{"formula": "CrAsTe4", "sg": "P2/m", "xc": "r²SCAN+rVV10", "net magnetic moment of the monolayer [μB per formula unit]": 2.13, "layer thickness between outermost atomic planes [Å]": 3.31, "bulk interlayer spacing [Å]": 5.79, "minimum interlayer atom–atom distance [Å]": 3.26}
{"formula": "InAu6Sc", "sg": "C2/m", "xc": "DFT (r2SCAN)", "product of resistivity and electron mean free path along the least favourable axis [×10⁻¹⁶ Ω m²]": 21.1}
{"formula": "K2PBr5", "sg": "I4mm", "case": "on the lattice of K2PCl5", "xc": "r²SCAN+D3(BJ)", "frequency of the lowest Γ-point optical mode (negative values denote imaginary frequencies) [cm⁻¹]": -25.35, "direction-averaged optical dielectric constant": 4.197, "polarization-averaged long-wavelength refractive index": 2.049, "double refraction (ne − no)": -0.299}
{"formula": "B20 CrSi", "measured": "volume 12.33 Å³/atom (diffraction)", "xc": "HSEsol", "cell volume per atom [A^3/atom]": 12.3}
{"formula": "GaCu2Mg3Y3", "sg": "P-62m", "xc": "DFT (r2SCAN)", "⟨q_Bader⟩(Y) [e]": 1.50, "⟨q_Bader⟩(Mg) [e]": 1.27, "⟨q_Bader⟩(Cu) [e]": -2.59, "⟨q_Bader⟩(Ga) [e]": -3.13}
{"formula": "In3TiSc12", "sg": "P4/mmm", "xc": "DFT (r2SCAN)", "normalized volume derivative of the magnetic moment, (V/M)(dM/dV)": 0.70, "bulk modulus [GPa]": 64.5}
{"formula": "ordered CuIn0.5Ga0.5S2(101) surface", "sg": "I-4", "case": "Cu termination above S and Cu, from the bulk band edges", "xc": "hybrid DFT (HSE06)", "surface electron affinity χ [eV]": 4.26}
{"formula": "Ti3CN2", "sg": "Immm", "xc": "PBEsol+DMFT at 600 K, paramagnetic", "m*/m_band (DMFT)": 1.14, "DMFT Sommerfeld coefficient per mole of formula units [mJ/(mol K²)]": 5.9, "instantaneous local moment from dynamical mean-field theory [μ_B]": 1.448, "long-time μ_loc (DMFT) [μ_B]": 0.07, "DMFT gap in the paramagnetic phase [eV]": 0.0}
{"formula": "Cs2KScSb2", "sg": "Ibam", "xc": "r²SCAN+rVV10", "density-of-states mass of conduction electrons [m0]": 6.7, "effective density of states in the conduction band at room temperature [cm⁻³]": 4.4e+20, "spacing of the two lowest CBs [eV]": 0.00, "hole mass [m0]": 1.0, "hole DOS effective mass [m0]": 2.4, "effective density of states at the valence band edge at room temperature [cm⁻³]": 9.4e+19}
{"formula": "InSiCN", "sg": "P3m1", "xc": "PET-OMat-S (machine-learned potential)", "frequency of the lowest Γ-point optical mode (negative values denote imaginary frequencies) [cm⁻¹]": 166.8, "κl,avg (300 K) [W/(m·K)]": 109.9, "κ_lat ⊥ c at room temperature [W/(m·K)]": 115.7, "lattice thermal conductivity in the c direction at room temperature [W/(m·K)]": 98.22, "directionally averaged lattice thermal conductivity at room temperature without isotope scattering [W/(m·K)]": 113.1}
{"formula": "Mo3C2", "sg": "Cmcm", "measured": "Mo3C2 (phase not stated): formation enthalpy -64 kJ/mol, or -0.133 eV/atom", "xc": "DFT (PBEsol)", "formation energy [eV/atom]": -0.12}
{"formula": "C16H11N3", "sg": "P-1", "xc": "r²SCAN+rVV10", "conduction-band effective mass at 10° from [011] [m0]": 3.3, "conduction-band effective mass at 13° from [01−1] [m0]": 12, "electron effective mass m* along a direction tilted 8° from the reciprocal axis a* [m0]": 18}
{"formula": "Ti3C2P", "sg": "P63/mmc", "xc": "DFT (PBEsol)", "bulk modulus B [GPa]": 219}
{"formula": "InGa4Sb5", "sg": "R3m", "case": "neutral Ga vacancy, site 3a at 0 0 0.6, Ga-rich", "xc": "r²SCAN+rVV10", "remark": "ends as Sb on Ga's site beside a vacancy of Sb", "formation energy [eV]": 1.57}
{"formula": "PdV on an a-ZrO2 substrate", "xc": "r²SCAN with HSE06 band edges", "remark": "a learned potential made the glass; doubtful", "hole barrier height [eV]": 3.669}
{"formula": "hexagonal WC", "case": "biaxially strained by -0.75% in the (11-20) plane", "xc": "HSEsol", "average DOS within approximately ±0.2 eV of the Fermi level [states/eV per atom]": 0.096, "E(ε) − E(0) [meV per atom]": 3.745, "average in-plane stress (tensile positive) [GPa]": -7.873}